DFT results

| Formula | Space group | Case | Theory | Remark | Result | experimental value |
|---|---|---|---|---|---|---|
| cesium lithium ruthenium phosphide Cs4Li2RuP4 | P-42m, #111 | - | r2SCAN | - | cell volume per atom 31.1 Å³/atom | - |
| lithium strontium manganese nitride LiSr2MnN4 | Cmc21, #36 | - | r2SCAN | - | ΔEf -0.73 eV per atom | - |
| α-BeO | - | - | GW (G₀W₀@PBE) | - | calculated lowest direct bandgap 10.40 eV | band gap 10.6 eV (wurtzite) |
| intermetallic NaTl3 | P2/m, #10 | - | r2SCAN | - | magnetic moment 0.00 μB/atom | - |
| Zr3CON | Imm2, #44 | - | r2SCAN | - | cell volume per atom 12.4 Å³/atom | - |
| CsCl-type CsBr | Pm-3m, #221 | at 2 GPa | PET-OMAD-S (machine-learned potential) | - | bulk modulus B0 25 GPa | CsBr (CsCl type, Pm-3m) at ambient pressure: bulk modulus 15.5 GPa (mean cation polyhedral modulus, equals crystal's by symmetry) |
| tetragonal HfH2 | - | (001) in-plane biaxial strain of -1.6% | PET-MAD-S 1.6 (machine-learned potential) | doubtful: it relaxed to a cell whose proportions differ from the given one's by over 8% | strain-induced change in total energy 0.528 meV/atom; mean biaxial stress (tension positive) -0.154 GPa | - |
| potassium palladium fluoride KPdF3 | Pm-3m, #221 | - | r2SCAN | - | mass density 4.34 g/cc; energy above the convex hull of competing phases -20 meV/atom; E_coh 3.64 eV per atom | KPdF3 (orthorhombic, GdFeO3 type, Pnma): density 4.4 g/cm³ (calculated from X-ray cell) |
| 2H delafossite GaCuO2 | - | - | rev-vdW-DF2 | - | CBM effective mass 0.45 m_0 | - |
| vanadium tantalum boride VTaB2 | P-6m2, #187 | lattice parameters set to VTaC2 values | PBEsol | - | mean nearest-neighbor separation 2.066 Å; average of the 5 shortest interatomic distances from the B site 2.086 Å | - |
| hafnium manganese arsenide HfMnAs2 | P-3m1, #164 | - | r2SCAN | the magnetic order is undecided | magnetic moment 1.07 μB/atom | - |
| CdI2-type MgCl2 | - | 2D slab, layer count 1 | rev-vdW-DF2 | - | cleavage energy Ecl 0.20 J/m^2 | - |
| lutetium gold germanide LuAuGe | P63mc, #186 | - | PBEsol | - | length of lattice vector a 4.381 Å; unit cell dimension c 7.023 Å; mass density 12.65 g/cc; mean nearest-neighbor separation 2.706 Å | a = 4.377, c = 7.117 Å (single crystal, 295 K, single-crystal X-ray diffraction) |
| gallium uranium oxide Ga2UO6 | P-31m, #162 | temperature: 300 | PBEsol | - | κL in the highest-conductivity direction (BTE, PBEsol, 300 K) 13.39 W/m·K; lattice thermal conductivity along the least conductive direction at 300 K (BTE, PBEsol) 12.09 W/m·K; ratio of highest to lowest directional lattice thermal conductivity at 300 K from the Boltzmann transport equation with PBEsol 1.11; average κL at 300 K without isotope scattering (PBEsol, phonon BTE) 12.55 W/m·K; mean relative phonon linewidth at 300 K (BTE, PBEsol) 2.1 %; Λ50 (PBEsol phonon BTE, 300 K) 55.7 nm | - |
| MnRhAl2 | P4/mmm | - | r2SCAN | - | mass density 6.50 g/cc; E_coh 4.64 eV per atom; electronic density of states at the Fermi level N(EF) 0.363 per eV per atom | - |
| ZnO | F-43m | +1.5% biaxial strain in the (001) plane | rigid-ion Morse (force field) | - | strain-induced change in total energy 1.199 meV/atom; mean biaxial stress (tension positive) 1.055 GPa | - |
| intermetallic TaWMo2 | F-43m, #216 | - | SevenNet-l3i5 (machine-learned potential) | - | lowest zone-centre optic mode frequency (negative when imaginary) 127.5 cm-1 | - |
| rubidium barium arsenide Rb4BaAs2 | Pnma, #62 | - | r²SCAN+rVV10 | - | mass density 3.53 g/cc; energy above the convex hull of competing phases 37 meV/atom; E_coh 2.30 eV per atom | - |
| lanthanum gold germanide LaAuGe | P-6m2, #187 | nonmagnetic calculation | r2SCAN | - | cell volume per atom 24.1 Å³/atom | LaAuGe (P63mc): volume 23.45 Å³/atom (diffraction) |
| hexagonal diamond Si | - | - | GFN1-xTB (tight binding) | - | lowest zone-centre optic mode frequency (negative when imaginary) 90.33 cm-1 | - |
| sodium iron phosphide NaFeP | P4/nmm, #129 | - | r2SCAN | - | calculated min. direct gap 0.29 eV | - |
| ordered BaMg0.5Cd1.5 | R-3m, #166 | - | anisotropic Eliashberg theory in PBEsol | - | anisotropic Eliashberg Tc 5.7 K | - |
| palladium aluminum germanide Pd2Al3Ge4 | I4/mmm, #139 | - | PBEsol | - | mass density 6.61 g/cc; electronic density of states at the Fermi level N(EF) 0.32 per eV per atom | - |
| WPI | P63mc | sheet, 1 layer | r²SCAN+rVV10 | - | cleavage energy Ecl 0.97 J/m^2 | - |
| rubidium gold bromide Rb2AuBr | P4/mmm, #123 | - | r2SCAN | - | mass density 5.32 g/cc; E_coh 2.69 eV per atom | - |
| AlBP2 | P-4m2, #115 | uniaxial [100] strain of +2% | PBEsol | - | calculated lowest direct bandgap 0.406 eV | - |
| ordered ZnS0.5Te0.5 | P-4m2, #115 | +3.6% equibiaxial strain in (001), other strain components zero | HSE06@PBE | - | calculated lowest direct bandgap 1.728 eV | - |
| ordered Na0.5Li2.5Sb | P3m1, #156 | - | revPBE | - | CBM effective mass 0.32 m_0 | - |
| lutetium platinum arsenide Lu4Pt7As6 | Im-3m, #229 | - | r2SCAN | - | magnetic moment 0.00 μB/atom | - |
| Na2Zn2O3 | C2/m | - | r2SCAN | - | mass density 4.14 g/cc; energy above the convex hull of competing phases 23 meV/atom; E_coh 3.51 eV per atom | - |
| Na3AlH6 | R-3 | - | PBEsol | - | mass density 1.50 g/cc | Na3AlH6 (P21/c): density 1.455 g/cm³ |
| Ba2AlGeF2 | P63/mmc | - | r²SCAN+rVV10 | - | mass density 4.77 g/cc; energy above the convex hull of competing phases 85 meV/atom; E_coh 4.66 eV per atom; electronic density of states at the Fermi level N(EF) 0.22 per eV per atom | - |